Simulation summary

Q: What does r2SCAN+D3(BJ) give for MgZnCl4 [P-4m2] (+2% uniaxial strain along [110])?
A: The volume per atom is 24.6 Å^3/atom.

Task: estimate the DFT-PBEsol result for Mo3Ag [Cmmm].
Answer: volume per atom 15.6 Å^3/atom

Q: What does r2SCAN+rVV10 give for ScU$_3$Sb$_2$Te$_3$ [P6$_3$/mcm, no. 193]?
A: The volume per atom is 27.2 Å^3/atom.

Task: estimate the PW91 result for NiCuAl$_3$ [P3m1, no. 156].
Answer: volume per atom 14.5 Å^3/atom

Task: estimate the DFT-r2SCAN result for Ba$_2$EuS$_7$ [C2, no. 5].
Answer: volume per atom 26.1 Å^3/atom

Q: What does PET-OMat-S (machine-learned potential) give for TiNbN [P3m1, no. 156]?
A: The volume per atom is 13.2 Å^3/atom.

Q: What does PET-MAD-S 1.6+D3(BJ) (machine-learned potential) give for rocksalt strontium telluride [Fm-3m, no. 225] (under uniaxial strain of -2% in the [001] direction)?
A: The volume per atom is 36.1 Å^3/atom.

Task: estimate the DFT-PBE result for CsSm$_2$CuSe$_4$ [Cmcm, no. 63].
Answer: volume per atom 28.8 Å^3/atom
In experiments on it, the volume is 27.88 Å³/atom (diffraction).

Q: What does r2SCAN+rVV10 give for RbSc$_3$Te$_5$ [C2/m, no. 12] (treated as non-magnetic)?
A: The volume per atom is 32.2 Å^3/atom.

Q: What does DFT-PBEsol give for GaAlP$_2$ [P3m1, no. 156]?
A: The volume per atom is 20.3 Å^3/atom.

Q: What does DFT-r2SCAN give for B$_2$AsSb [R3m, no. 160] (under uniaxial strain of -3% in the [0001] direction)?
A: The volume per atom is 15.6 Å^3/atom.

Q: What does r2SCAN+rVV10 give for Ba$_2$HgBr$_6$ [P31m, no. 157]?
A: The volume per atom is 33.8 Å^3/atom.

Q: What does DFT-r2SCAN give for TiSiC$_2$ [R3m, no. 160] (+1.5% biaxial strain parallel to (0001))?
A: The volume per atom is 12.0 Å^3/atom.

Q: What does DFT-HSE06 give for CuMnTeI [I2$_1$2$_1$2$_1$, no. 24]?
A: The volume per atom is 30.8 Å^3/atom.

Task: estimate the PET-MAD-S 1.6 (machine-learned potential) result for Ga$_2$InP$_3$ [P3m1, no. 156].
Answer: volume per atom 22.0 Å^3/atom

Task: estimate the DFT-PBE result for PdTiF6 [R-3].
Answer: volume per atom 15.2 Å^3/atom

Q: What does DFT-PBEsol give for NbMo [P4/nmm, no. 129] ((2,2) superlattice)?
A: The volume per atom is 16.3 Å^3/atom.

Q: What does DFT-r2SCAN give for FeNbN$_2$ [P6$_3$/mmc, no. 194]?
A: The volume per atom is 10.2 Å^3/atom.

Task: estimate the DFT-r2SCAN result for La3AgSnS7 [P6_3].
Answer: volume per atom 24.0 Å^3/atom

Q: What does SCAN give for AgRhO$_2$ [R-3m, no. 166]?
A: The volume per atom is 11.8 Å^3/atom.

Task: estimate the DFT-PBE result for YbZr$_3$Ag$_2$ [P4/mmm, no. 123].
Answer: volume per atom 22.5 Å^3/atom

Task: estimate the DFT-r2SCAN result for Be3H4ClF [P1].
Answer: volume per atom 11.7 Å^3/atom

Task: estimate the r2SCAN+rVV10 result for NaAuSe [Cmme, no. 67].
Answer: volume per atom 25.5 Å^3/atom

Task: estimate the DFT-r2SCAN result for osmium dioxide [P2$_1$/c, no. 14].
Answer: volume per atom 10.5 Å^3/atom
Measurements on OsO2 (P42/mnm) find a volume of 10.75 Å³/atom (diffraction).